{"formula": "Y3AgSiS7", "sg": "P6_3", "xc": "r²SCAN", "ΔEf [eV/atom]": -1.7}
{"formula": "Y2HfTaN4", "sg": "P2/m", "xc": "r²SCAN", "visible light transmittance of a 10 nm film [%]": 67, "spectral width of the indefinite-permittivity range [eV]": 0.00, "average interband contribution to Im(ε) in the 800–2500 nm range": 30}
{"formula": "Mg2Rh4ZnSi", "sg": "P4/mmm", "xc": "MACE-MPA-0 (machine-learned potential)", "remark": "without LO-TO splitting", "maximum zone-center phonon frequency (no LO-TO splitting) [cm-1]": 343}
{"formula": "manganese(II) aluminate spinel", "sg": "Fd-3m", "xc": "r2SCAN+U", "isotropic modulus of rigidity [GPa]": 84.4, "polycrystalline Young's modulus E [GPa]": 222, "isotropic Poisson's ratio": 0.314, "C11 [GPa]": 273, "C12 [GPa]": 162, "C13 [GPa]": 162, "experimental value": "shear modulus = 88.7 GPa (single crystal, Brillouin scattering), C11 = 271.3 GPa (single crystal, Brillouin scattering), C12 = 164.8 GPa (single crystal, Brillouin scattering)"}
{"formula": "Ba4AgAl", "sg": "P4/mmm", "xc": "r2SCAN+rVV10", "calculated bandgap [eV]": 0.0}
{"formula": "TiIrP", "sg": "F-43m", "xc": "r²SCAN", "net magnetic moment μ [μB per atom]": 0.0}
{"formula": "iron(III) sulphate", "sg": "P2_1/c", "xc": "r2SCAN+U", "distance to the convex hull [meV/atom]": 0.0, "crystallographic density Dx [g/cm³]": 3.18, "experimental value": "Fe2(SO4)3 (rhombohedral, R-3): density = 3.1 g/cm³ (298 K)"}
{"formula": "KNa4SnSb3", "sg": "P2_1/c", "xc": "r2SCAN+rVV10", "electron effective mass [m_e]": 0.75}
{"formula": "ZrNbP", "sg": "I4/mmm", "xc": "r²SCAN", "ΔEf [eV/atom]": -1.1}
{"formula": "Sr2ZrSe4", "sg": "P2_1/c", "xc": "r²SCAN", "ΔEf [eV/atom]": -2.0}
{"formula": "Ba2Ta6O15(TeO3)2", "sg": "C2/m", "case": "(20-1) surface, ending in half a plane of O over 3 O", "xc": "r²SCAN", "calculated surface gap [eV]": 3.21}
{"formula": "iron(III) selenite", "sg": "P6_3/m", "xc": "r2SCAN+rVV10", "length of lattice vector a [angstrom]": 7.804, "c-axis length [angstrom]": 7.318, "experimental value": "a = 7.872, c = 7.326 Å (293 K, diffraction)"}
{"formula": "TbTaO4", "sg": "C2/c", "case": "Ti on Ta's site, in the growth that favours it most", "xc": "r2SCAN with HSE06 band edges", "remark": "further charges may be stable", "formation energy (charge +1, Fermi level at VBM) [eV]": 0.88, "formation energy (charge 0, Fermi level at VBM) [eV]": 1.54, "formation energy (charge -1, Fermi level at VBM) [eV]": 2.66, "formation energy (charge -2, Fermi level at VBM) [eV]": 7.86}
{"formula": "C4H5LiO2", "sg": "C2/c", "xc": "r2SCAN+rVV10", "C11 [GPa]": 18.2, "C12 [GPa]": 9.1, "C13 [GPa]": 12.6, "C22 [GPa]": 40.8, "C23 [GPa]": 15.3, "C33 [GPa]": 34.8}
{"formula": "Co4HfNbSi4", "sg": "Cmmm", "case": "+2.4% uniaxial strain along [100]", "xc": "MACE-MPA-0 (machine-learned potential)", "lowest optical phonon frequency at Γ (imaginary shown as negative) [cm-1]": 63.00}
{"formula": "Ag(111)–1L MoSSe (Se side down) interface", "xc": "r2SCAN+rVV10", "unrelaxed W_sep [J/m²]": 0.681, "interlayer distance [angstrom]": 2.799, "WF of the contact [eV]": 4.581, "vacuum-level shift ΔE_vac upon sheet adsorption [eV]": 0.394}
{"formula": "HfGa3/GaN(0001) metal-semiconductor junction", "xc": "r2SCAN with HSE06 band edges", "remark": "this method failed its lab check", "Schottky barrier Φn [eV]": 0.02, "Schottky barrier Φp [eV]": 3.13}
{"formula": "Zn2Mn(PO4)2", "sg": "P21/c", "xc": "r2SCAN+U", "ΔEf [eV/atom]": -2.3}
{"formula": "zinc iodate", "sg": "P2_1", "xc": "r²SCAN", "electron–LO-phonon coupling constant αe": 2.56, "conduction-band polaron binding energy [meV]": 141, "hole Fröhlich coupling constant": 4.55, "hole polaron binding energy [meV]": 261, "mean polar LO phonon energy [meV]": 53}
{"formula": "Ta2CrB2", "sg": "P4/mbm", "xc": "r²SCAN", "resistivity ρa at T = 300 K [micro-ohm cm]": 38, "resistivity parallel to c at 300 K [micro-ohm cm]": 30}
{"formula": "Al2Si2O5(OH)4", "sg": "P1", "case": "holes in the valence band", "xc": "HSE06+SOC", "remark": "The holes are so heavy that they may hop rather than move in bands, which the calculation assumes", "absolute Seebeck coefficient S(T = 300 K) at doping level N = 1e+18 cm⁻³ [uV/K]": 774, "absolute Seebeck coefficient S(T = 300 K) at doping level N = 1e+19 cm⁻³ [uV/K]": 575, "absolute Seebeck coefficient S(T = 300 K) at doping level N = 1e+20 cm⁻³ [uV/K]": 377, "absolute Seebeck coefficient S(T = 300 K) at doping level N = 1e+21 cm⁻³ [uV/K]": 176}
{"formula": "KCu2VO4", "sg": "I-42m", "xc": "r2SCAN+rVV10", "calculated smallest direct gap [eV]": 0.601}
{"formula": "K3UCl6", "sg": "P2_1/c", "xc": "r2SCAN+U", "ΔEf [eV/atom]": -2.3}
{"formula": "Sr2CaP4", "sg": "Fdd2", "case": "temp. 300 K", "xc": "r2SCAN+rVV10", "lattice thermal conductivity (κl) along [100] [W m-1 K-1]": 2.5, "lattice thermal conductivity along the b axis [W m-1 K-1]": 1.8, "c-axis phonon thermal conductivity kph [W m-1 K-1]": 2.6}